When Sc5ZrCu4 (P4/mmm, #123) is calculated with r2SCAN meta-GGA, the incompressibility is 87 GPa. We ran r2SCAN meta-GGA on BaAg2Hg2O4 (P4/nbm, #125) and found that its low-frequency dielectric constant is 9.9. When Cu3Mo2O8(OH)2 (P21/c) is calculated with r2SCAN meta-GGA, the single-crystal elastic constant C46 is 3.8 GPa. When ScFeRh2Sb2 (Pmn2_1, #31) is calculated with r2SCAN meta-GGA, the Sb 5s electron count per atom (filled states) is 1.6, the normalized first moment of the occupied Sb 5s projected density of states about EF is -10.02 eV, the Sb 5p electron count per atom (filled states) is 3.6 and the normalized first moment of the occupied Sb 5p projected density of states about EF is -3.50 eV. We ran G0W0 with the Wannier-Mott model (from r²SCAN) on Zn3BeS4 (R3m) (remark: with the binding by the Wannier-Mott model) and found that its calculated G0W0+BSE optical gap is 4.03 eV and its lowest zero-momentum exciton energy EX (G0W0/BSE) is 4.03 eV. When Ca2Ir3Sn (R-3m, #166) is calculated with r2SCAN meta-GGA, the maximum ρλ over the transport axes is 16.9 ×10⁻¹⁶ Ω m². We ran SOGGA on MoV2TaC4 (Pmm2) and found that its DOS near EF (about ±0.2 eV) is 0.471 states/eV per atom. We ran r2SCAN meta-GGA on Ba4Ti11O26 (P1, #1) and found that its longitudinal piezoelectric e constant maximised over direction is 1.19 C/m2, its highest longitudinal piezoelectric charge constant d is 6.6 pC/N, its maximum shear piezoelectric charge constant is 10.9 pC/N, its magnitude of dh is 5.7 pC/N, its maximum g33 over all directions is 22.2 mV m/N and its maximum piezoelectric coupling k² for the thickness mode is 1.9 %. When SrAg2GaSi (I4mm, #107) is calculated with r2SCAN meta-GGA, the single-crystal elastic constant C11 is 127 GPa, the single-crystal elastic constant C12 is 21.8 GPa, the single-crystal elastic constant C13 is 56.2 GPa, the single-crystal elastic constant C33 is 113 GPa, the single-crystal elastic constant C44 is 39.1 GPa and the single-crystal elastic constant C66 is 24.6 GPa. We ran r2SCAN meta-GGA on Sc5Sb (P-62m, #189) and found that its zz component of the Sb electric-field-gradient tensor in its principal axis system is -4.50 ×10²¹ V/m², its quadrupole asymmetry parameter for antimony is 0.00, its modulus of the antimony nuclear quadrupole coupling e²Qq/h is 59.1 MHz and its highest Sb NQR frequency is 17.7 MHz. When HgCdTeSe (Pmm2, #25) is calculated with r²SCAN+rVV10, the volume per atom is 31.6 Å³/atom. When C11H11N3O (P2_1, #4) is calculated with r²SCAN+rVV10, the convex hull distance ΔE_hull is 193 meV atom⁻¹, the cohesion energy is 5.01 eV atom⁻¹ and the density ρ is 1.41 g cm⁻³. We ran r2SCAN meta-GGA on FrPbSn (P4/nmm, #129) and found that its ε′(633 nm) is 5.5 and its imaginary relative permittivity (2nk) at 633 nm is 6.7. When F on O's site in monoclinic HfO2 (P21/c) (site 4e at 0.43 0.17 0.66) is calculated with DD-RSH-CAM, the ZPL (h⁺ capture at q = 0) is 6.20 eV, the Franck-Condon shift dFC for capture of a hole by a center of charge 0 is 1.07 eV, the mean phonon energy Eph for capture of a hole by the 0 charge state is 65 meV, the S (Huang–Rhys, lower bound) for h⁺ capture at q = 0 is 16.4, the classical barrier ΔEb for non-radiative hole capture in the 0 charge state is 6.15 eV and the emission maximum assuming radiative hole capture by a center of charge 0 is 5.13 eV. When the (111) surface of Y2Ir2O7 (Fd-3m) (ending in 3 O over YIr3 and, on the other side, ending in 3 O over O) is calculated with r2SCAN meta-GGA, the mean surface excess energy per unit area is 1.45 J/m2 and the directionally averaged mean tensile surface stress f is 2.1 N/m. When MnOsAl (P4/nmm, #129) is calculated with HSE12, the lowest optical-branch frequency at the BZ center (negative for an imaginary mode) is -386.4 cm-1. We ran r2SCAN meta-GGA on the (1 1 0) surface of Ti7Pt6Cu3N3 (Pm-3m, #221) and found that its specific surface energy is 2.09 J/m2. We ran r²SCAN+rVV10 on V2O5 (P1) and found that its single-crystal elastic constant C44 is 33.9 GPa, its single-crystal elastic constant C55 is 31.3 GPa, its single-crystal elastic constant C66 is 22.2 GPa, its single-crystal elastic constant C14 is -2.8 GPa, its single-crystal elastic constant C15 is 19.2 GPa and its single-crystal elastic constant C16 is -10.8 GPa. When V3C2 (R-3c, #167) is calculated with DFT (PBEsol), the lowest optical-branch frequency at the BZ center (negative for an imaginary mode) is 175.5 cm-1, the phonon-limited basal-plane resistivity at 300 K is 72.98 uOhm cm, the c-axis electron-phonon resistivity at 300 K is 25.43 uOhm cm, the dimensionless electron–phonon coupling λel-ph is 0.636 and the 300 K electron mean free path is 2.490 nm. When YScC (P2_1/m, #11) is calculated with r²SCAN+rVV10 (remark: metallic, and in good metals electrons carry most of the heat), the Pugh's ratio B/G is 2.06, the longitudinal speed of sound is 5.44 km s⁻¹, the shear-wave speed cs is 2.96 km s⁻¹, the average acoustic velocity is 3.30 km s⁻¹, the Debye temperature θD is 359 K and the κL,min is 0.85 W/(m·K). When Li2PbUO6 (R3, #146) is calculated with r2SCAN meta-GGA, the convex hull distance ΔE_hull is 40 meV atom⁻¹, the cohesion energy is 5.14 eV atom⁻¹, the density ρ is 7.58 g cm⁻³ and the formation enthalpy with spin-orbit coupling is -2.294 eV atom⁻¹. We ran PBE0 on Cs2Hg6S7 (P4_2nm, #102) (based on the r²SCAN-rVV10 crystal structure) and found that its calculated bandgap energy is 2.16 eV. As measured, it has a band gap of 1.63 eV (single crystal, direct, undoped). We ran r²SCAN+U on CdAu2O4 (I4_1/amd, #141) and found that its incompressibility is 56 GPa. When Ba2SnAs2 (P4/mbm, #127) is calculated with r²SCAN+rVV10, the zz component of the Ba electric-field-gradient tensor in its principal axis system is -4.08 ×10²¹ V/m², the quadrupole asymmetry parameter for barium is 0.75, the modulus of the barium nuclear quadrupole coupling e²Qq/h is 23.3 MHz, the highest Ba NQR frequency is 12.7 MHz, the zz component of the Sn electric-field-gradient tensor in its principal axis system is -37.8 ×10²¹ V/m² and the quadrupole asymmetry parameter for tin is 0.00. We ran r²SCAN+rVV10 on SrCaCuTe3 (Cmcm) and found that its reflectivity at 450 nm is 21 %, its reflectivity at 550 nm is 16 %, its reflectivity at 633 nm is 10 % and its reflectivity at 650 nm is 9 %. When Mg2ScCr3Se8 (R-3m, #166) (at T = 600 K) is calculated with r2SCAN meta-GGA, the cubic-to-harmonic force ratio in percent at classical thermal displacements is 25, the four-phonon scattering as a percentage of all scattering of heat-carrying phonons is 12 and the percentage of lattice thermal conductivity from wave-like tunnelling is 5. When IrIn4S2 (C2/m, #12) is calculated with r²SCAN+rVV10, the λ at the reflectance dip is 550 nm and the reflectivity at the dip is 33 %. We ran r2SCAN meta-GGA on cubic Sc2O3 (Ia-3) (remark: without LO-TO splitting) and found that its top zone-centre optical mode is 667 cm-1. In experiments on Sc2O3 (Ia-3), the highest zone-centre phonon is 669 cm⁻¹ (powder, Raman). When Ti2Si (I4/mcm, #140) is calculated with r²SCAN, quasi-harmonic to first order, the αV/3 at 300 K (r2SCAN) is 7.5 10⁻⁶/K, the r²SCAN mean coefficient of linear thermal expansion (CLTE) between 300 and 1000 K is 8.5 10⁻⁶/K, the r2SCAN-calculated mean Grüneisen constant at 300 K is 1.40 and the constant-volume thermal pressure coefficient at 300 K from the r2SCAN functional is 3.30 MPa/K. We ran r2SCAN meta-GGA on VRuRhGe (I-4m2, #119) and found that its volume dependence of the magnetic moment, ∂ln m/∂ln V is 3.74 and its incompressibility K is 230 GPa. When V_{N} in Hf2N2S (Immm, #71) is calculated with r²SCAN with HSE06 band edges, the triple donor level (+3/+2) above Ev is 0.90 eV, the triple donor level (+3/+2) below Ec is 2.30 eV, the double donor level (+2/+1) above Ev is 1.24 eV, the double donor level (+2/+1) below Ec is 1.96 eV, the donor level (+1/0) above Ev is 2.73 eV and the donor level (+1/0) below Ec is 0.47 eV. When N_{Te} in Cu2TiTe3 (C2/m, #12) (lattice site 4i, frac. coords [0.09, 0, 0.83]) is calculated with HSE06 hybrid DFT, the acceptor level (0/-1) above Ev is 0.01 eV and the acceptor level (0/-1) below Ec is 0.38 eV.